formula & symmetry & lab value & theory & remark & result \\
\hline
A15 Mo$_3$Al & Pm-3n & linear thermal expansion coefficient 8 10⁻⁶/K (approximate) & PBEsol & - & orientation-averaged linear thermal expansion coefficient α$_L$(300 K) 5.823 ×10⁻⁶ K⁻¹; average Grüneisen parameter at 300 K 1.661; Cp (300 K) 91.16 J/(mol K); S_298.15 100.28 J/(mol K) \\
Sr2BrCl3 & P-4m2 & - & PET-OMAD-S (machine-learned potential) & - & orientation-averaged linear thermal expansion coefficient α$_L$(300 K) 26.12 ×10⁻⁶ K⁻¹; average Grüneisen parameter at 300 K 1.993; Cp (300 K) 151.98 J/(mol K); S_298.15 247.20 J/(mol K) \\
Pd3PtAs8 & R-3 & - & PBEsol & - & orientation-averaged linear thermal expansion coefficient α$_L$(300 K) 8.444 ×10⁻⁶ K⁻¹; average Grüneisen parameter at 300 K 1.581; Cp (300 K) 283.3 J/(mol K); S_298.15 365.6 J/(mol K) \\
VP & P-6m2 & - & PBEsol & - & orientation-averaged linear thermal expansion coefficient α$_L$(300 K) 6.753 ×10⁻⁶ K⁻¹; average Grüneisen parameter at 300 K 1.349; Cp (300 K) 42.10 J/(mol K); S_298.15 37.04 J/(mol K) \\
CuAu-ordered Al$_{0.5}$Ga$_{0.5}$N & - & - & PBEsol & - & orientation-averaged linear thermal expansion coefficient α$_L$(300 K) 3.446 ×10⁻⁶ K⁻¹; average Grüneisen parameter at 300 K 0.804; Cp (300 K) 33.10 J/(mol K); S_298.15 26.72 J/(mol K) \\
bromellite (BeO) & - & linear thermal expansion coefficient 9 10⁻⁶/K (wurtzite, ceramic), Grüneisen parameter 1.19 (298 K), heat capacity 25.56 J/(mol K) (298 K), standard entropy 13.8 J/(mol K) (298 K) & PET-OMAD-S (machine-learned potential) & - & orientation-averaged linear thermal expansion coefficient α$_L$(300 K) 5.059 ×10⁻⁶ K⁻¹; average Grüneisen parameter at 300 K 1.001; Cp (300 K) 26.46 J/(mol K); S_298.15 14.844 J/(mol K) \\
Ni2PdSn & P4/mmm & - & PET-OMAD-S (machine-learned potential) & - & orientation-averaged linear thermal expansion coefficient α$_L$(300 K) 13.24 ×10⁻⁶ K⁻¹; average Grüneisen parameter at 300 K 2.334; Cp (300 K) 97.48 J/(mol K); S_298.15 135.92 J/(mol K) \\
ordered Al$_{0.5}$In$_{0.5}$P & Cm & - & r2SCAN & - & orientation-averaged linear thermal expansion coefficient α$_L$(300 K) 3.617 ×10⁻⁶ K⁻¹; average Grüneisen parameter at 300 K 0.547; Cp (300 K) 43.24 J/(mol K); S_298.15 52.18 J/(mol K) \\
ordered Al$_{1.5}$Ga$_{0.5}$O$_3$ & Cm & - & r2SCAN & - & orientation-averaged linear thermal expansion coefficient α$_L$(300 K) 4.330 ×10⁻⁶ K⁻¹; average Grüneisen parameter at 300 K 0.925; Cp (300 K) 82.35 J/(mol K); S_298.15 63.65 J/(mol K) \\
MgGeO$_3$ ilmenite & - & linear thermal expansion coefficient 7.77 10⁻⁶/K (333 K, X-ray powder diffraction), linear thermal expansion coefficient 6.84 10⁻⁶/K (in the basal plane, 315 K, X-ray powder diffraction); MgGeO3 (phase not stated): standard entropy 70.5 J/(mol K) (298 K) & PET-OMAD-S (machine-learned potential) & - & orientation-averaged linear thermal expansion coefficient α$_L$(300 K) 7.323 ×10⁻⁶ K⁻¹; CTE perpendicular to c at 300 K 7.522 ×10⁻⁶ K⁻¹; linear thermal expansion coefficient parallel to the c axis at 300 K 6.926 ×10⁻⁶ K⁻¹; average Grüneisen parameter at 300 K 1.231; Cp (300 K) 90.75 J/(mol K); S_298.15 72.25 J/(mol K) \\
calcite-type ScBO$_3$ & - & linear thermal expansion coefficient 9.72 10⁻⁶/K (calcite type, along c, 298 K) & PET-OMAD-S (machine-learned potential) & - & orientation-averaged linear thermal expansion coefficient α$_L$(300 K) 5.627 ×10⁻⁶ K⁻¹; average Grüneisen parameter at 300 K 1.011; Cp (300 K) 80.70 J/(mol K); S_298.15 70.60 J/(mol K) \\
AgAl & Pmma & - & PBEsol & - & orientation-averaged linear thermal expansion coefficient α$_L$(300 K) 19.90 ×10⁻⁶ K⁻¹; average Grüneisen parameter at 300 K 2.509; Cp (300 K) 49.62 J/(mol K); S_298.15 72.50 J/(mol K) \\
Nb6PtAu & Pm-3 & - & PBEsol & - & orientation-averaged linear thermal expansion coefficient α$_L$(300 K) 6.807 ×10⁻⁶ K⁻¹; average Grüneisen parameter at 300 K 1.822; Cp (300 K) 199.20 J/(mol K); S_298.15 291.60 J/(mol K) \\
δ-WN & - & - & PET-OMAD-S (machine-learned potential) & - & orientation-averaged linear thermal expansion coefficient α$_L$(300 K) 6.888 ×10⁻⁶ K⁻¹; average Grüneisen parameter at 300 K 2.201; Cp (300 K) 41.62 J/(mol K); S_298.15 47.10 J/(mol K) \\
CoPd$_2$Al$_3$ & P-3m1 & - & r2SCAN & - & orientation-averaged linear thermal expansion coefficient α$_L$(300 K) 11.56 ×10⁻⁶ K⁻¹; average Grüneisen parameter at 300 K 2.137; Cp (300 K) 141.54 J/(mol K); S_298.15 176.94 J/(mol K) \\
MgBeSi2As4 & I-4 & - & PBEsol & - & orientation-averaged linear thermal expansion coefficient α$_L$(300 K) 4.308 ×10⁻⁶ K⁻¹; average Grüneisen parameter at 300 K 0.544; Cp (300 K) 172.48 J/(mol K); S_298.15 213.44 J/(mol K) \\
Rb$_2$SiH$_6$ & Fm-3m & - & r2SCAN & doubtful & orientation-averaged linear thermal expansion coefficient α$_L$(300 K) 34.79 ×10⁻⁶ K⁻¹; average Grüneisen parameter at 300 K 1.559; Cp (300 K) 109.17 J/(mol K); S_298.15 144.72 J/(mol K) \\
CaMg$_4$Ge$_3$ & P4/mmm & - & r2SCAN & - & orientation-averaged linear thermal expansion coefficient α$_L$(300 K) 15.80 ×10⁻⁶ K⁻¹; average Grüneisen parameter at 300 K 1.483; Cp (300 K) 190.40 J/(mol K); S_298.15 257.28 J/(mol K) \\
defect chalcopyrite ZnIn$_2$Te$_4$ & - & - & PBEsol & - & orientation-averaged linear thermal expansion coefficient α$_L$(300 K) 9.162 ×10⁻⁶ K⁻¹; average Grüneisen parameter at 300 K 0.649; Cp (300 K) 170.66 J/(mol K); S_298.15 318.57 J/(mol K) \\
HfO2 & P42/nmc & HfO2 (phase not stated): linear thermal expansion coefficient 5.85 10⁻⁶/K, heat capacity 60.25 J/(mol K) (298.15 K), standard entropy 59.3 J/(mol K) (298 K) & PET-OMAD-S (machine-learned potential) & - & orientation-averaged linear thermal expansion coefficient α$_L$(300 K) 13.32 ×10⁻⁶ K⁻¹; average Grüneisen parameter at 300 K 2.405; Cp (300 K) 59.13 J/(mol K); S_298.15 63.87 J/(mol K) \\
Na & P63/mmc & Na (Im-3m): Grüneisen parameter 1.25 (293 K, from expansion), standard entropy 12.2 cal/(mol K) (298 K, heat capacity integration); Na (bcc, Im-3m): linear thermal expansion coefficient 71 10⁻⁶/K (293 to 373 K), heat capacity 6.74 cal/(mol K) (293 K) & PET-OMAD-S (machine-learned potential) & - & orientation-averaged linear thermal expansion coefficient α$_L$(300 K) 50.09 ×10⁻⁶ K⁻¹; average Grüneisen parameter at 300 K 1.081; Cp (300 K) 25.72 J/(mol K); S_298.15 47.44 J/(mol K) \\
Cu$_2$TlBSe$_4$ & I-4 & - & PBEsol & - & orientation-averaged linear thermal expansion coefficient α$_L$(300 K) 9.271 ×10⁻⁶ K⁻¹; average Grüneisen parameter at 300 K 1.096; Cp (300 K) 184.16 J/(mol K); S_298.15 285.60 J/(mol K) \\
Y$_2$CuGa & Fm-3m & - & r2SCAN & - & orientation-averaged linear thermal expansion coefficient α$_L$(300 K) 12.24 ×10⁻⁶ K⁻¹; average Grüneisen parameter at 300 K 1.452; Cp (300 K) 100.12 J/(mol K); S_298.15 172.44 J/(mol K) \\
β-PtO$_2$ & Pnnm & - & PBEsol & - & orientation-averaged linear thermal expansion coefficient α$_L$(300 K) 4.908 ×10⁻⁶ K⁻¹; average Grüneisen parameter at 300 K 1.224; Cp (300 K) 52.95 J/(mol K); S_298.15 47.58 J/(mol K) \\